Computed values

Crystal	Space group	Case	Functional	Remark	Result	lab value
Sc4GeTe2S	P2/m, #10	-	r2SCAN	-	Fermi-level density of states 0.41 per eV per atom	-
Nb2Mo2AlC3	P6_3/mmc, #194	-	r2SCAN	-	mean atomic volume 12.5 A^3/atom	-
ZrCo2Pt	P4/mmm, #123	-	r2SCAN	-	mean atomic volume 14.3 A^3/atom	-
Sc4P3Se	Cmmm	-	r2SCAN	-	CIELAB lightness L* 66; a* -1; CIELAB b* -3; colour coordinate C* (CIELAB) 3	-
K2AgP	Cmcm, #63	-	r2SCAN+rVV10	without LO-TO splitting	highest-frequency Γ mode without LO–TO splitting 301 cm-1	-
Lu2Si2O7	Fd-3m, #227	-	MACE-MPA-0 (machine-learned potential)	-	mean atomic volume 9.9 A^3/atom	Lu2Si2O7 (C2/m): volume = 12.51 Å³/atom (293 K, diffraction)
TeO2	Fdd2, #43	F_O, growth conditions giving the lowest defect formation energy	r2SCAN with HSE06 band edges	further charges may be stable	midgap formation energy 0.56 eV	-
BaCa2F8	C2/m, #12	-	r2SCAN	-	abs(CQ) for Ca 3.14 MHz; maximum calcium nuclear quadrupole resonance (NQR) frequency 0.664 MHz	-
Li2CeMoF8	P-1	-	r2SCAN+U	-	net magnetic moment μ 0.00 μ_B/atom	-
KSePS	Cc, #9	-	MACE-MPA-0 (machine-learned potential)	-	mean atomic volume 31.1 A^3/atom	-
Cmc21 Si2N2O(100) on Pnma LaFeO3(110)	-	-	r2SCAN+rVV10	-	shortest nearest-neighbor distance across the interface 1.62 Å	-
CsYbGeS3	Cmcm	-	r2SCAN+rVV10	-	net magnetic moment μ 0.03 μ_B/atom	-